Simulation summary

When Cs₄AgAuBr₂ (I4/mmm, tetragonal) is calculated with r2SCAN+rVV10 shifted to the HSE06 gap, the refractive index at 589 nm (across c) is 2.19 and the refractive index at 589 nm (along c) is 2.16. We ran r2SCAN meta-GGA on a (110) surface slab of MnAl₄ (approximately 9 Å thick, {210} in cubic notation, with indium replacing the outermost aluminum) and found that its calculated band gap is 0.00 eV. When electrons in the conduction band of monoclinic scandium oxyfluoride is calculated with r2SCAN + spin-orbit coupling, the Seebeck coefficient at 600 K (doping 1e+18 per cm³) is -810 μV/K, the Seebeck coefficient at 600 K (doping 1e+19 per cm³) is -612 μV/K, the Seebeck coefficient at 600 K (doping 1e+20 per cm³) is -415 μV/K and the Seebeck coefficient at 600 K (doping 1e+21 per cm³) is -228 μV/K. When K3LiPu2O9 (P-3m1) is calculated with r2SCAN meta-GGA, the nearest neighbours (Pu–O) is 1.92 Å, the nearest neighbours (Li–O) is 2.24 Å and the nearest neighbours (K–O) is 2.88 Å. When C₄H₂N₄S₄ (C2/c, monoclinic) is calculated with r2SCAN+rVV10, the mean Bader charge (C) is 0.38 e, the mean Bader charge (H) is 0.19 e, the mean Bader charge (N) is -0.74 e and the mean Bader charge (S) is 0.27 e. When the (110) facet of red lead (Pbam, orthorhombic) (top layer O, then 2 Pb) is calculated with r2SCAN meta-GGA, the surface energy is 0.22 J/m2. We ran r2SCAN+U on LiV₂O₄ (R-3m, rhombohedral) and found that its volume is 10.0 Å³/atom. In experiments on LiV2O4 (Fd-3m), the volume is 10.00 Å³/atom (295 K, diffraction). We ran HSE06+BSE on CClN (Pmmn, orthorhombic) (at 4.5 GPa) and found that its binding energy of the lowest direct exciton is 2.642 eV, its energy of the lowest bright exciton is 5.425 eV and its refractive index at 589 nm with excitons is 1.877. When KNaCdO2 (C2/c) is calculated with r2SCAN meta-GGA, the electron mass (at 18° from the normal to the bc plane) is 0.36 m_e, the electron mass (along b) is 0.37 m_e and the electron mass (at 18° from c) is 0.40 m_e. When BeCd₃S₂Se₂ (R3m, rhombohedral) (in the BeZn₃S₂Se₂ lattice) is calculated with DFT (PBEsol), the mean distance to the nearest neighbour is 2.259 Å and the mean distance from the Cd site to its 4 nearest neighbours is 2.395 Å. We ran r2SCAN+rVV10 on amorphous Si₀.₆₆La₀.₃₄O₁.₁₉₈N₀.₄₂₁ (remark: a learned potential made the glass) and found that its harmonic heat capacity (100 K) is 0.190 J/(g K), its harmonic heat capacity (150 K) is 0.283 J/(g K), its harmonic heat capacity (200 K) is 0.359 J/(g K), its harmonic heat capacity (250 K) is 0.421 J/(g K), its harmonic heat capacity (300 K) is 0.472 J/(g K) and its harmonic heat capacity (400 K) is 0.546 J/(g K). When UOCl₄ (I4/m, tetragonal) is calculated with r2SCAN+rVV10, the elastic constant (C16) is -1.2 GPa. We ran r2SCAN meta-GGA on CdGe₂Te₂Br₂ (P-3m1, trigonal) and found that its shear modulus is 11 GPa and its Young's modulus is 28 GPa. We ran r2SCAN meta-GGA on CaIr₃Si₂ (Imma, orthorhombic) and found that its plasma frequency is 4.43 eV, its rms Fermi velocity is 6.33 ×10⁵ m/s, its resistivity times mean free path is 17.5 ×10⁻¹⁶ Ω m², its lowest plasma frequency is 2.38 eV, its highest plasma frequency is 6.82 eV and its resistivity times mean free path along best axis is 8.11 ×10⁻¹⁶ Ω m². When LiYbNb2O6F (I-4m2) is calculated with r2SCAN meta-GGA, the states at the Fermi level is 0.51 per eV per atom. We ran r2SCAN + spin-orbit coupling on electrons in the conduction band of KNaS₂O₇ (P-1, triclinic) and found that its Seebeck coefficient at 600 K (doping 1e+18 per cm³) is -516 μV/K, its Seebeck coefficient at 600 K (doping 1e+19 per cm³) is -320 μV/K and its Seebeck coefficient at 600 K (doping 1e+20 per cm³) is -141 μV/K. We ran r2SCAN meta-GGA on the Ga 2p core level of beta-GaS (P63/mmc) (reference: gallium, in space group 64) and found that its binding energy from the valence band top is 1117.07 eV, its binding energy shift is 0.67 eV, its initial state part of the shift is -0.37 eV and its screening part of the shift is 1.05 eV. We ran r2SCAN meta-GGA on Ti₅Si₃ on diamond (110) and found that its interface energy is 3.37 J/m². When LaTh₃As₄ (Cmmm, orthorhombic) is calculated with r2SCAN+rVV10, the colour CIELAB (L*) is 58, the colour CIELAB (a*) is 0.00, the colour CIELAB (b*) is -9 and the colour CIELAB (C*) is 9. We ran r2SCAN with HSE06 band edges on S on O's site in InO (I4/mmm) and found that its transition level above valence band (+2/0) is 0.59 eV and its transition level below conduction band (+2/0) is 1.05 eV. When hole-type charge carriers in rock-salt lutetium nitride is calculated with r2SCAN + spin-orbit coupling (remark: The undoped crystal's own electrons and holes change the coefficient by 10 μV/K or more up to 10¹⁹ per cm³ at 300 K, up to 10²⁰ at 600 K and up to 10²⁰ at 900 K, and the second set's often at heavier doping and lower temperature too. Those values, of which some even have their sign reversed, hang on the gap, and on giving electrons and holes the same relaxation time. r2SCAN usually makes a gap too narrow), the Seebeck coefficient at 900 K (doping 1e+18 per cm³) is -85 μV/K, the Seebeck coefficient at 900 K (doping 1e+19 per cm³) is -55 μV/K, the Seebeck coefficient at 900 K (doping 1e+20 per cm³) is 160 μV/K and the Seebeck coefficient at 900 K (doping 1e+21 per cm³) is 106 μV/K. When Na₂CoSe₂ (Ibam, orthorhombic) is calculated with r2SCAN meta-GGA, the energy above hull is 0.0 meV/atom, the cohesive energy is 3.29 eV/atom and the density is 3.81 g/cm³. We ran r2SCAN and HSE06 on Ba2GdNbO6 (I4/m) and found that its highest polar longitudinal frequency is 699 cm-1. We ran HSE06 hybrid DFT on ordered Cd₀.₈Hg₀.₂Se₀.₄Te₀.₆ (R3m, rhombohedral) (at 4 GPa) and found that its volume is 30.3 Å³/atom.